First-principles data

We ran DFT (r2SCAN) on scheelite-type NaReO₄ and found that its 50 K vibrational entropy is 18.6 J/(mol K), its 100 K vibrational entropy is 51.6 J/(mol K), its 200 K vibrational entropy is 107.4 J/(mol K), its 298 K vibrational entropy is 149.4 J/(mol K), its 600 K vibrational entropy is 237.0 J/(mol K) and its 1000 K vibrational entropy is 308.4 J/(mol K). Experiment gives NaReO4 (I41/a) a standard entropy of 151.5 J/(mol K) (298.15 K, literature value quoted from the National Bureau of Standards tables).
We ran DFT (r2SCAN) on CdSiAsP [I2₁2₁2₁] and found that its 50 K vibrational entropy is 15.6 J/(mol K), its 100 K vibrational entropy is 41.2 J/(mol K), its 200 K vibrational entropy is 85.6 J/(mol K), its 298 K vibrational entropy is 118.8 J/(mol K), its 600 K vibrational entropy is 184.0 J/(mol K) and its 1000 K vibrational entropy is 234.0 J/(mol K).
When SrCa₂Te₃ [Immm] is calculated with r2SCAN+rVV10, the 50 K vibrational entropy is 37.8 J/(mol K), the 100 K vibrational entropy is 103.8 J/(mol K), the 200 K vibrational entropy is 194.4 J/(mol K), the 298 K vibrational entropy is 251.4 J/(mol K), the 600 K vibrational entropy is 354.6 J/(mol K) and the 1000 K vibrational entropy is 430.8 J/(mol K).
When C₂H₃KN₈O₂ [P1̄] is calculated with r2SCAN+rVV10, the 50 K vibrational entropy is 22 J/(mol K), the 100 K vibrational entropy is 69 J/(mol K), the 200 K vibrational entropy is 149 J/(mol K), the 298 K vibrational entropy is 213 J/(mol K), the 600 K vibrational entropy is 376 J/(mol K) and the 1000 K vibrational entropy is 536 J/(mol K).
We ran DFT (r2SCAN) on AgPO3 [P21/c] and found that its 50 K vibrational entropy is 19.0 J/(mol K), its 100 K vibrational entropy is 44.5 J/(mol K), its 200 K vibrational entropy is 85.0 J/(mol K), its 298 K vibrational entropy is 116.5 J/(mol K), its 600 K vibrational entropy is 185.0 J/(mol K) and its 1000 K vibrational entropy is 243.0 J/(mol K).
When SrCaFe(PO₄)₂ [P1̄] is calculated with r2SCAN+U, the 50 K vibrational entropy is 17 J/(mol K), the 100 K vibrational entropy is 64 J/(mol K), the 200 K vibrational entropy is 161 J/(mol K), the 298 K vibrational entropy is 242 J/(mol K), the 600 K vibrational entropy is 422 J/(mol K) and the 1000 K vibrational entropy is 575 J/(mol K).
We ran r2SCAN+rVV10 on Ba2MgP2 [Ibam] and found that its 50 K vibrational entropy is 27.5 J/(mol K), its 100 K vibrational entropy is 70.5 J/(mol K), its 200 K vibrational entropy is 137.0 J/(mol K), its 298 K vibrational entropy is 182.0 J/(mol K), its 600 K vibrational entropy is 266.5 J/(mol K) and its 1000 K vibrational entropy is 329.5 J/(mol K).
We ran DFT (r2SCAN) on PbTiO₃ [P2/c] and found that its 50 K vibrational entropy is 19.5 J/(mol K), its 100 K vibrational entropy is 47.5 J/(mol K), its 200 K vibrational entropy is 96.0 J/(mol K), its 298 K vibrational entropy is 132.5 J/(mol K), its 600 K vibrational entropy is 208.5 J/(mol K) and its 1000 K vibrational entropy is 269.5 J/(mol K). As measured, PbTiO3 (P4mm) has a standard entropy of 112 J/(mol K) (298 K).
When SrPb2O2Se [P21/m] is calculated with DFT (r2SCAN), the 50 K vibrational entropy is 42.6 J/(mol K), the 100 K vibrational entropy is 96.0 J/(mol K), the 200 K vibrational entropy is 172.2 J/(mol K), the 298 K vibrational entropy is 223.8 J/(mol K), the 600 K vibrational entropy is 322.8 J/(mol K) and the 1000 K vibrational entropy is 398.4 J/(mol K).
We ran DFT (r2SCAN) on Cs3LiF4 [C2/m] and found that its 50 K vibrational entropy is 57.6 J/(mol K), its 100 K vibrational entropy is 132.0 J/(mol K), its 200 K vibrational entropy is 237.6 J/(mol K), its 298 K vibrational entropy is 308.8 J/(mol K), its 600 K vibrational entropy is 442.4 J/(mol K) and its 1000 K vibrational entropy is 542.4 J/(mol K).
We ran r2SCAN+rVV10 on Sn₂WO₅ [P2₁/c] and found that its 50 K vibrational entropy is 24.8 J/(mol K), its 100 K vibrational entropy is 66.4 J/(mol K), its 200 K vibrational entropy is 139.2 J/(mol K), its 298 K vibrational entropy is 196.8 J/(mol K), its 600 K vibrational entropy is 318.4 J/(mol K) and its 1000 K vibrational entropy is 416.0 J/(mol K).
We ran r2SCAN+U on Na₂CrF₄ [P2₁/c] and found that its 50 K vibrational entropy is 11.9 J/(mol K), its 100 K vibrational entropy is 49.0 J/(mol K), its 200 K vibrational entropy is 125.3 J/(mol K), its 298 K vibrational entropy is 183.4 J/(mol K), its 600 K vibrational entropy is 297.5 J/(mol K) and its 1000 K vibrational entropy is 384.3 J/(mol K).